{"compound": "Mg2STe", "space_group": "R3m, No. 160", "system": "mobile electrons", "method": "r²SCAN + SOC", "highest power factor over relaxation time (with a coefficient of at least 100 microvolt per K, 600 K) [×10¹⁰ W/(m K² s)]": 5.8, "highest power factor over relaxation time (with a coefficient of at least 100 microvolt per K, 900 K) [×10¹⁰ W/(m K² s)]": 14}
{"compound": "B2MnO6Ti", "space_group": "R-3, No. 148", "method": "r²SCAN+U", "quadrupole coupling size (Ti) [MHz]": 7.67, "highest NQR line (Ti) [MHz]": 1.64, "field gradient Vzz (B) [×10²¹ V/m²]": 2.76, "field gradient's asymmetry (B)": 0.00, "quadrupole coupling size (B) [MHz]": 2.71, "highest NQR line (B) [MHz]": 1.36}
{"compound": "Ba2Bi5In3", "space_group": "Ibam, No. 72", "method": "r²SCAN+rVV10", "calculated band gap [eV]": 0.00}
{"compound": "IrTe2S6", "space_group": "C2/m", "method": "r²SCAN+rVV10", "elastic constant (C44) [GPa]": 11.7, "elastic constant (C55) [GPa]": 10.1, "elastic constant (C66) [GPa]": 8.0, "elastic constant (C15) [GPa]": -0.1, "elastic constant (C25) [GPa]": 0.6, "elastic constant (C35) [GPa]": 6.7}
{"compound": "AgAlGaMg2", "space_group": "P21/m, No. 11", "method": "r2SCAN", "electrons per atom (filled shells, Ag 4d)": 9.8, "band centre from the Fermi level (filled shells, Ag 4d) [eV]": -5.66, "electrons per atom (filled shells, Ga 4s)": 1.4, "band centre from the Fermi level (filled shells, Ga 4s) [eV]": -6.40, "electrons per atom (filled shells, Ga 4p)": 3.1, "band centre from the Fermi level (filled shells, Ga 4p) [eV]": -3.02}
{"compound": "pavonite (AgBi3S5)", "method": "HSE06", "calculated band gap [eV]": 1.11, "observed": "band gap = 0.6 eV (polycrystal, 295 K, diffuse reflectance absorption edge)"}
{"compound": "Se-As-Ge-Ga glass (18 at.% As, 14 at.% Ge and 6 at.% Ga, balance Se)", "method": "r²SCAN+rVV10", "remark": "a learned potential made the glass", "harmonic heat capacity (100 K) [J/(g K)]": 0.220, "harmonic heat capacity (150 K) [J/(g K)]": 0.266, "harmonic heat capacity (200 K) [J/(g K)]": 0.288, "harmonic heat capacity (250 K) [J/(g K)]": 0.300, "harmonic heat capacity (300 K) [J/(g K)]": 0.307, "harmonic heat capacity (400 K) [J/(g K)]": 0.315}
{"compound": "chalcopyrite CuFeS2", "method": "r²SCAN and HSE06", "remark": "signs depend on the cell's orientation", "piezoelectric strain coefficient (d14) [pC/N]": -0.9, "piezoelectric strain coefficient (d36) [pC/N]": 2.5}
{"compound": "LiNb3O8", "space_group": "Cmcm, No. 63", "system": "substitutional nickel on the lithium site (Ni_{Li})", "method": "DD-RSH-CAM", "remark": "further charges may be stable", "transition level above valence band (+3/+1) [eV]": 1.01, "transition level below conduction band (+3/+1) [eV]": 4.75}
{"compound": "BeCo3Ta2", "space_group": "R-3m, No. 166", "system": "on the lattice of Ta2BeNb3", "method": "LDA", "density of states within about 0.2 eV of the Fermi level [states/eV per atom]": 2.138, "spin polarisation near the Fermi level [%]": -21.35, "largest spin moment on one atom [μB]": 1.281}
{"compound": "leonardsenite (MgAlF5·2H2O)", "method": "r2SCAN", "quadrupole coupling size (Al) [MHz]": 4.88, "highest NQR line (Al) [MHz]": 1.46, "field gradient Vzz (O) [×10²¹ V/m²]": -15.9, "field gradient's asymmetry (O)": 0.65, "quadrupole coupling size (O) [MHz]": 9.82, "highest NQR line (O) [MHz]": 2.75}
{"compound": "Al2Ba3GeSn", "space_group": "Imm2, No. 44", "method": "r2SCAN", "colour CIELAB (L*)": 71, "colour CIELAB (a*)": 0.00, "colour CIELAB (b*)": -3, "colour CIELAB (C*)": 3}
{"compound": "BaCaSb2Sn", "space_group": "Cmc21, No. 36", "method": "r²SCAN+rVV10", "mean on site force constant (Ba) [N/m]": 54, "mean on site force constant (Ca) [N/m]": 54, "mean on site force constant (Sn) [N/m]": 63, "mean on site force constant (Sb) [N/m]": 70}
{"compound": "C3IrN3Ra3", "space_group": "P63/m, No. 176", "method": "r2SCAN", "electrons per atom (filled shells, Ir 5d)": 7.8, "band centre from the valence band top (filled shells, Ir 5d) [eV]": -3.61, "electrons per atom (filled shells, C 2p)": 2.7, "band centre from the valence band top (filled shells, C 2p) [eV]": -5.89, "electrons per atom (filled shells, N 2p)": 3.9, "band centre from the valence band top (filled shells, N 2p) [eV]": -5.21}
{"compound": "CoLaMnO6Sr", "space_group": "Cm, No. 8", "method": "r²SCAN+U", "nearest neighbours (Co–O) [Å]": 1.88, "nearest neighbours (Mn–O) [Å]": 1.90, "nearest neighbours (La–O) [Å]": 2.50, "nearest neighbours (Sr–O) [Å]": 2.53}
{"compound": "LaAu2Ga", "space_group": "P63/mmc", "method": "r2SCAN", "quadrupole coupling size (Ga) [MHz]": 20.8, "highest NQR line (Ga) [MHz]": 10.4}
{"compound": "BaCs3F9Mg2", "space_group": "P-3m1, No. 164", "method": "r2SCAN", "mean Bader basin volume (Cs) [Å³]": 31.0, "mean Bader basin volume (Ba) [Å³]": 22.8, "mean Bader basin volume (Mg) [Å³]": 4.8, "mean Bader basin volume (F) [Å³]": 15.1}
{"compound": "Fe4Rh2GaSi", "space_group": "P-4m2", "method": "r2SCAN", "electrons per atom (filled shells, Fe 3d)": 6.8, "band centre from the Fermi level (filled shells, Fe 3d) [eV]": -2.61, "electrons per atom (filled shells, Rh 4d)": 8.4, "band centre from the Fermi level (filled shells, Rh 4d) [eV]": -3.42, "electrons per atom (filled shells, Ga 4s)": 1.2, "band centre from the Fermi level (filled shells, Ga 4s) [eV]": -7.82}
{"compound": "Na2SrLaF8", "space_group": "I-4m2", "method": "r2SCAN", "field gradient Vzz (Sr) [×10²¹ V/m²]": -1.11, "field gradient's asymmetry (Sr)": 0.00, "quadrupole coupling size (Sr) [MHz]": 8.19, "highest NQR line (Sr) [MHz]": 1.36, "field gradient Vzz (La) [×10²¹ V/m²]": -1.82, "field gradient's asymmetry (La)": 0.00}
{"compound": "Ca4Fe3Mn5O24Sr4", "space_group": "P1, No. 1", "method": "r²SCAN+U", "volume [Å³/atom]": 10.8}
{"compound": "Pmmn RuB2(001) on P-3m1 CaZn2As2(10-11), fit 3", "method": "r²SCAN+rVV10 with HSE06 band edges", "remark": "this method failed a lab check: a barrier's change between two metals on one substrate", "electron barrier [eV]": 1.08, "hole barrier [eV]": 0.134}
{"compound": "Sb2TeSe2 (0001) with a La2Zr2O7 (110) overlayer", "method": "r²SCAN+rVV10", "work of separation [J/m²]": 0.27, "shortest distance across [Å]": 3.19}
{"compound": "O6PbSc2Zr", "space_group": "R3, No. 146", "method": "PBEsol", "bulk modulus [GPa]": 151}
{"compound": "Ag2GeHgSe3Te", "space_group": "Cm, No. 8", "method": "r²SCAN+rVV10", "energy of formation [eV/atom]": -0.18}
{"compound": "InIrPtSb", "space_group": "Pmn21, No. 31", "method": "r2SCAN", "volume [Å³/atom]": 19.9}
{"compound": "NaH6TeO6F", "space_group": "R3", "method": "HSE06", "calculated band gap [eV]": 6.01}
{"compound": "Bi3Ge3Y10(0001)", "space_group": "P-62m, No. 189", "method": "r2SCAN", "surface energy [J/m2]": 0.94}
{"compound": "Hg3Te2Cl2", "space_group": "I213", "system": "holes", "method": "r²SCAN + SOC", "highest power factor over relaxation time (300 K) [×10¹⁰ W/(m K² s)]": 28, "highest power factor over relaxation time (600 K) [×10¹⁰ W/(m K² s)]": 36, "highest power factor over relaxation time (900 K) [×10¹⁰ W/(m K² s)]": 37}
{"compound": "ferroelectric LiTaO3", "space_group": "R3c", "system": "holes", "method": "r²SCAN + SOC", "Seebeck coefficient at 300 K (doping 1e+18 per cm³) [μV/K]": 744, "Seebeck coefficient at 300 K (doping 1e+19 per cm³) [μV/K]": 546, "Seebeck coefficient at 300 K (doping 1e+20 per cm³) [μV/K]": 352, "Seebeck coefficient at 300 K (doping 1e+21 per cm³) [μV/K]": 181}
{"compound": "AsNO", "space_group": "Pmn21, No. 31", "method": "G0W0 from r²SCAN (with r²SCAN's spin-orbit coupling added)", "calculated least direct gap by G0W0 with spin-orbit coupling [eV]": 2.14, "calculated excess of the least direct gap over the band gap by G0W0 with spin-orbit coupling [eV]": 0.00}
{"compound": "Ag5Se6Sn", "space_group": "C2/m, No. 12", "method": "r2SCAN", "field gradient Vzz (Sn) [×10²¹ V/m²]": 6.69, "field gradient's asymmetry (Sn)": 0.05}
{"compound": "vertical BN/In2Se3-tet heterostructure of monolayers", "method": "r²SCAN+rVV10 with HSE06 band edges", "remark": "this method failed a lab check: barrier for holes", "hole barrier from the lower sheet into the upper [eV]": 1.19}